Computed values

Mg₅O₄(OH)₂ (P-3m1, #164); a hybrid's calculation of manganese's light (HSE06 ΔSCF on r2SCAN+U's structure, scaled to measurement); Eem(Mn²⁺) 1.674 eV
ZrTi₂O₆ (Cm, #8), electrons in the conduction band; r2SCAN+SOC; Seebeck coefficient at 900 K and a carrier concentration of 1e+18 cm⁻³ -767 μV/K; Seebeck coefficient at 900 K and a carrier concentration of 1e+19 cm⁻³ -568 μV/K; Seebeck coefficient at 900 K and a carrier concentration of 1e+20 cm⁻³ -370 μV/K; Seebeck coefficient at 900 K and a carrier concentration of 1e+21 cm⁻³ -175 μV/K
YN (yttrium nitride) (P6₃/mmc, #194); r2SCAN+SOC; undoped conductivity σ divided by scattering time τ at 600 K 0.00011 ×10¹⁸ per Ω m s; undoped conductivity σ divided by scattering time τ at 900 K 0.0072 ×10¹⁸ per Ω m s
TaV₂W₂ (R-3m, #166); DFT-r2SCAN; hyperbolic bandwidth 0.00 eV; ⟨ε2^inter⟩ (800–2500 nm) 53
CrNiSb₂ (P-3m1, #164); DFT-r2SCAN; ρλ along the worst axis 29.0 ×10⁻¹⁶ Ω m²
Na₂PbMnCl₆ (R3, #146); r2SCAN+U+rVV10; Mn spin moment magnitude (with SOC) 4.49 μB
SrCaAu₂Pb₂ (P-3m1, #164); DFT (LDA) (remark: doubtful: it includes the strain energy of another functional's geometry); E_f -0.62 eV/atom
Cs₂MgH₄ (I4/mmm, #139), holes; HSE06+SOC; (S²σ/τ)_max at room temperature 25 ×10¹⁰ W/(m K² s); (S²σ/τ)_max at T = 600 K 48 ×10¹⁰ W/(m K² s); (S²σ/τ)_max at T = 900 K 63 ×10¹⁰ W/(m K² s)
Sc₄NiTe (Pnma, #62); DFT-r2SCAN; Fermi-level DOS including spin-orbit effects 0.89 per eV per atom
Ir₂TiAl (I4/mmm, #139); DFT-r2SCAN; E_f -1.08 eV/atom
Nb₅CrCN₅ (Pm, #6), Sb incorporated on the Nb sublattice (site 5 of 5), on 1 of 10 sublattice sites; DFT-r2SCAN (remark: not the ground state); length of lattice vector a 4.425 Å; lattice parameter b 4.431 Å; lattice parameter c 7.059 Å; ⟨d⟩ from the doped site to its 6 NNs 2.252 Å; volume change per atom 3.039 %
TiCr₂Mn (F-43m, #216); BEEF-vdW; bulk elastic modulus 215 GPa